Experimental results

Task: give the experimental result for MgTi2O4 (spinel, Fd-3m, 56 atoms per cell, normal spinel).
Answer: cell volume V 608.5 Å³, or 10.87 Å³ per atom

Task: give the experimental result for Cs4PbO3 (P21, 32 atoms per cell, diffraction).
Answer: cell volume V 954.7 Å³, or 29.84 Å³ per atom